Simulation summary

BaCa2Y6O12 [P-6], holes; HSE06+SOC (remark: The holes are so heavy that they may hop rather than move in bands, which the calculation assumes); maximum PF/τ at room temperature: 11 ×10¹⁰ W/(m K² s); maximum PF/τ at 600 K: 16 ×10¹⁰ W/(m K² s); maximum PF/τ at 900 K: 17 ×10¹⁰ W/(m K² s)
LaAg3Ga2 [C2/m]; DFT (r2SCAN); absorption cross section per unit volume of a small sphere in water from 400 to 700 nm: 25 μm²/μm³; absorption cross section per unit volume of a small sphere in water from 700 to 1350 nm: 5.1 μm²/μm³
ordered Mg0.5Cd0.5S [P-4m2, tetragonal]; DFT (r2SCAN) (remark: signs depend on the cell's orientation); 51 component of the linear electro-optic tensor r: 1.79 pm/V; 13 component of the linear electro-optic tensor r: 1.63 pm/V
BaCa2Bi3 [Cmmm, orthorhombic]; rev-vdW-DF2; calculated bandgap energy: 0.00 eV
CoGaO3 [R-3]; r2SCAN+U; EFG V_zz (Co): 0.30 ×10²¹ V/m²; EFG asymmetry (Co): 0.00; Co NQCC (absolute value): 3.00 MHz; highest zero-field quadrupole resonance frequency of the Co nuclei: 0.643 MHz; EFG V_zz (Ga): 3.52 ×10²¹ V/m²; EFG asymmetry (Ga): 0.00
Mg5PdAl [P4/mmm, tetragonal]; HISS; wavenumber of the lowest-lying optical phonon at the Brillouin zone centre (negative if imaginary): 119.7 cm-1
ordered K0.2Na0.8I [Immm, orthorhombic]; hybrid DFT (HSE06); calculated bandgap energy: 4.58 eV
P-4m2 AlInP2(112) [zincblende (110)] on I-42d CuAlSe2(110), fit 2; r2SCAN+rVV10 with HSE06 band edges (remark: not checked against measurements); valence-band offset (AlInP2 minus CuAlSe2): 0.08 eV; conduction-band offset (AlInP2 minus CuAlSe2): -0.05 eV
Hf2TaC2 [C2/c, monoclinic]; DFT (r2SCAN); rigidity modulus: 139 GPa; Young modulus: 340 GPa; transverse contraction ratio: 0.22; theoretical density: 13.1 g/cm³; bulk modulus: 203 GPa; universal elastic anisotropy index: 0.34
BaYAuSe3 [P21/m]; r2SCAN+rVV10; VBM-referenced center of mass of the occupied Se 4p partial DOS: -2.68 eV
alpha-MgPd3 [I4/mmm]; DFT (r2SCAN); rigidity modulus: 43.0 GPa; Young modulus: 117 GPa; transverse contraction ratio: 0.36; theoretical density: 9.39 g/cm³; bulk modulus: 144 GPa; universal elastic anisotropy index: 2.4
CuInTe2 [R3m, rhombohedral]; r2SCAN+rVV10; B/G: 2.62; longitudinal speed of sound: 3.53 km/s; speed of sound (transverse waves): 1.78 km/s; average speed of sound: 1.99 km/s; Debye temperature θ_D: 191 K; glass limit of κ_lat: 0.41 W/m·K [experiment: CuInTe2 (I-42d): longitudinal speed of sound = 3.516 km/s (polycrystal, 295 K, ultrasonic pulse-echo), transverse speed of sound = 1.85 km/s (at room temperature, by ultrasonic pulse-echo, on a polycrystal), mean speed of sound = 2.072 km/s (polycrystal, 295 K, Debye average of ultrasonic pulse-echo speeds); CuInTe2 (chalcopyrite, I-42d): Debye temperature = 195 K]
Ba2TeSe2 [I4/mmm, tetragonal], electron carriers; r2SCAN+SOC; S (900 K, doping 1e+18 cm⁻³): -653 uV/K; S (900 K, doping 1e+19 cm⁻³): -456 uV/K; S (900 K, doping 1e+20 cm⁻³): -265 uV/K; S (900 K, doping 1e+21 cm⁻³): -113 uV/K
CuAlTe2 [I-42d]; r2SCAN+rVV10; mean Bader effective charge Q_B of Cu: 0.21 e; mean Bader effective charge Q_B of Al: 1.97 e; mean Bader effective charge Q_B of Te: -1.09 e
Rh3AuAl4 [P4/mmm]; DFT (r2SCAN); mean Bader effective charge Q_B of Rh: -2.18 e; mean Bader effective charge Q_B of Au: -1.57 e; mean Bader effective charge Q_B of Al: 2.03 e
Na4PbGe2Se6 [C2, monoclinic]; r2SCAN+rVV10; m*_h (9° off [101]): 0.61 m0; b-axis hole mass m_h,b: 1.9 m0; m*_h (16° off [10−1]): 2.5 m0
AgAu5Si [P4/mmm, tetragonal]; DFT (r2SCAN); N_4d(E_F) of Ag in states/(eV·Ag atom): 0.056; N_5d(E_F) of Au in states/(eV·Au atom): 0.097; N_3p(E_F) of Si in states/(eV·Si atom): 0.44
CrS [P42/mmc, tetragonal], double counting: following, kelvin: 600; PBEsol+DMFT at 600 K; relative DMFT spectral weight of the magnetic ions at the poorer gap edge (taken as 0 for no gap or a gap set by a wide band): 54 %
NaSi3BO8 [P-1]; AM05; elastic stiffness c33: 104 GPa; elastic stiffness c44: 55.0 GPa; elastic stiffness c66: 34.1 GPa
Ti6AuAs2 [P-62m, hexagonal]; DFT (r2SCAN); electron occupation of the 3d subshell per titanium atom: 3.0; mean energy of the filled titanium 3d states measured from the Fermi level: -1.49 eV; electron occupation of the 5d subshell per gold atom: 9.3; mean energy of the filled gold 5d states measured from the Fermi level: -6.12 eV; electron occupation of the 4s subshell per arsenic atom: 1.6; mean energy of the filled arsenic 4s states measured from the Fermi level: -11.95 eV
YZrN2 [R-3m, rhombohedral], (11-20) facet, 13.2 Å thin film; mBEEF; density of electronic states g(E) within roughly 0.2 eV on either side of the Fermi level: 0.346 states/eV per atom
SrPdO3 [C2221, orthorhombic], (010) facet, a half-occupied layer of Sr2O2 termination above 2 O; DFT (r2SCAN); surface energy σ: 1.02 J m⁻²
KCuO2 [Cmcm, orthorhombic], temperature: 300, mass of: K, mass: 12.0; Boltzmann equation in r2SCAN+U, with K's mass set to 12; κ_l,avg (300 K, BTE, r2SCAN+U, mass of one element modified): 7.91 W/m·K; largest eigenvalue of the κ_l tensor at room temperature (Peierls–Boltzmann equation, r2SCAN+U, mass of one species rescaled): 17.28 W/m·K; r2SCAN+U BTE phonon thermal conductivity κ_ph in the direction of poorest heat conduction at room temperature, with one element's atomic mass changed: 2.47 W/m·K; lattice thermal conductivity anisotropy ratio κ_max/κ_min at room temperature (BTE, r2SCAN+U, one element's mass changed): 7.00; directionally averaged lattice thermal conductivity of the isotopically pure crystal at room temperature from the Boltzmann transport equation using r²SCAN+U, with an altered atomic mass for one element: 7.96 W/m·K; average phonon linewidth-to-frequency ratio at room temperature from the r2SCAN+U Boltzmann transport equation with the mass of one element modified: 2.80 %
ordered Ag2In0.5Ga0.5 [C2/m, monoclinic]; DFT (r2SCAN); EFG V_zz (Ag): 1.99 ×10²¹ V/m²; EFG asymmetry (Ag): 0.54; EFG V_zz (In): 10.6 ×10²¹ V/m²; EFG asymmetry (In): 0.36; In NQCC (absolute value): 197 MHz; highest zero-field quadrupole resonance frequency of the In nuclei: 32.5 MHz